r2SCAN gives LaTiAg₆ [C2/m] a volume of 19.9 Å³ per atom. r2SCAN+rVV10 predicts that Sr₆O₅ [P1̄] has a volume of 19.3 Å³ per atom. PBEsol gives Co2Al5 [P63/mmc] (+0.8% biaxial strain in the (11-20) plane) a volume of 13.6 Å³ per atom. Experimentally, unstrained Co2Al5 (P63/mmc) has a volume of 13.67 Å³/atom (diffraction). r2SCAN predicts that wurtzite ZnO [P63mc] has a volume of 11.8 Å³ per atom. Measurements on it find a volume of 11.90 Å³/atom (293 K, diffraction). PBEsol gives LaCu₃ [R3̄m] a volume of 18.1 Å³ per atom. BEEF-vdW gives In₃Ga₄P₃Sb₄ [R3m] a volume of 29.1 Å³ per atom. PBEsol gives Cs₂BaCd₂S₄ [C2/m] a volume of 31.1 Å³ per atom. r2SCAN gives Cs₂GeSi [I4̄c2] a volume of 38.4 Å³ per atom. rVV10 predicts that C₄H₂₀Cl₆Ir₂O₆ [P1̄] ((001) biaxial strain, ε = -1.6%) has a volume of 10.9 Å³ per atom. r2SCAN predicts that Fr5CuO2Po [P4/mmm] has a volume of 40.9 Å³ per atom. HSE06 gives Mg₂STe [P3m1] a volume of 27.8 Å³ per atom. r2SCAN predicts that SrMgSi [Pnma] (-2% uniaxial deformation along [100]) has a volume of 25.0 Å³ per atom. r2SCAN+rVV10 predicts that Na₃P₃O₉·6H₂O [P1̄] has a volume of 10.2 Å³ per atom. r2SCAN predicts that NbV₂W₃ [C2/m] has a volume of 15.3 Å³ per atom. BEEF-vdW gives MoCu₂ [I4/mmm] a volume of 13.5 Å³ per atom. r2SCAN predicts that AgIn₄Sn₄ [I4̄2m] has a volume of 27.3 Å³ per atom. HSE06 gives InAl₃O₆ [Pnma] a volume of 10.5 Å³ per atom. PBEsol predicts that 3R-LaCuO₂ ((0001) biaxial strain, ε = +2.4%) has a volume of 18.2 Å³ per atom. In the lab, unstrained LaCuO2 (R-3m) shows a volume of 18.10 Å³/atom (diffraction). HSE12 predicts that In₃Ga₃Sb₂As₄ [Cm] has a volume of 27.3 Å³ per atom. r2SCAN+rVV10 predicts that Ba8AgN2 [C2/m] has a volume of 52.3 Å³ per atom. PBEsol predicts that Cu₂HgSiSeS₂Te [Cm] has a volume of 21.6 Å³ per atom. r2SCAN gives La₆RuGa₂ [P6̄2m] a volume of 29.1 Å³ per atom. r2SCAN predicts that Al₅N₂P₂Sb [R3m] has a volume of 17.3 Å³ per atom. PBE predicts that Ru2MnGe [Fm-3m] has a volume of 13.5 Å³ per atom. r2SCAN predicts that Ba₃Sr₃Sn₂O₂ [R3̄m] ((1+1) SL) has a volume of 30.0 Å³ per atom. PBE+D3 predicts that calcite-type MgCO₃ has a volume of 9.4 Å³ per atom. As measured, it has a volume of 9.31 Å³/atom (diffraction). SevenNet-0 (machine-learned potential) gives Sc₂CS [R3m] ((0001) biaxial strain, ε = +1%) a volume of 15.5 Å³ per atom. PBEsol predicts that InAl₂CNO [R3̄m] has a volume of 11.6 Å³ per atom. r2SCAN predicts that La₂AuO₂ [I4/mmm] has a volume of 21.2 Å³ per atom. HSE06 gives BaPdPO₆ [P312] a volume of 13.4 Å³ per atom. r2SCAN gives KAcZn2H8 [P-3] a volume of 15.0 Å³ per atom. PBEsol predicts that TaCo₃Ga₂ [P3̄m1] has a volume of 12.3 Å³ per atom.